{"compound": "Ti", "space_group": "Fm-3m, No. 225", "experiment": "Ti (P63/mmc): volume 17.66 Å³/atom (diffraction)", "method": "PET-OMAD-S (machine-learned potential)", "volume [Å³/atom]": 17}
{"compound": "AlLu", "space_group": "Cmcm, No. 63", "method": "GGA-PBE", "volume [Å³/atom]": 23}
{"compound": "ThBeGe", "space_group": "P63/mmc", "method": "r²SCAN+rVV10", "volume [Å³/atom]": 19}
{"compound": "KO3Br", "space_group": "R3m, No. 160", "experiment": "volume 16.95 Å³/atom (diffraction)", "method": "GGA-PBE", "volume [Å³/atom]": 19}
{"compound": "PbAlF5", "space_group": "P4", "method": "r²SCAN", "formation energy [eV/atom]": -3.3}
{"compound": "Ta2GeSi3", "space_group": "P4mm, No. 99", "method": "PET-MAD-S 1.6 (machine-learned potential)", "bulk modulus [GPa]": 153}
{"compound": "B2 AgSc", "space_group": "Pm-3m, No. 221", "system": "at 5 GPa", "method": "revPBE", "theoretical band gap [eV]": 0.0}
{"compound": "GaCsO2", "space_group": "Cm, No. 8", "method": "r²SCAN", "static dielectric constant": 7}
{"compound": "Rb2HfZr3O9", "space_group": "P21/m", "method": "r²SCAN", "density [g/cm³]": 5.50, "cohesive energy [eV/atom]": 6.66}
{"compound": "wurtzite AgI", "system": "at 1 GPa", "experiment": "AgI (P63mc) at ambient pressure: bulk modulus 24 GPa (295 K)", "method": "GGA-PBEsol", "bulk modulus [GPa]": 39}
{"compound": "GaPdLi2", "space_group": "F-43m, No. 216", "method": "optB88-vdW", "density of states within about 0.2 eV of the Fermi level [states/eV per atom]": 0.369, "mean Fermi velocity [10⁵ m/s]": 8.431}
{"compound": "NaAsF6", "space_group": "R3", "method": "r²SCAN", "formation energy [eV/atom]": -2.5}
{"compound": "ZnCdSe2", "space_group": "P-4m2, No. 115", "method": "PBEsol on HSE06 bands + spin-orbit coupling", "hole mobility at 300 K (in the basal plane) [cm²/(V s)]": 77.15, "hole mobility at 300 K (along c) [cm²/(V s)]": 53.54, "hole mobility at 300 K (along the stress) [cm²/(V s)]": 53.54, "hole mobility at 300 K (across the stress, on average) [cm²/(V s)]": 77.15}
{"compound": "ZrHf2SiO8", "space_group": "I-4m2, No. 119", "method": "B3LYP", "theoretical band gap [eV]": 6.2}
{"compound": "A15 V3Sb", "method": "GGA-PBE", "lowest optical phonon at the zone centre (negative if imaginary) [cm⁻¹]": 104.0}
{"compound": "LiAsO3", "space_group": "R-3c, No. 167", "method": "RPBE", "remark": "doubtful", "hole mass (harmonic mean over directions) [m_e]": 3.610}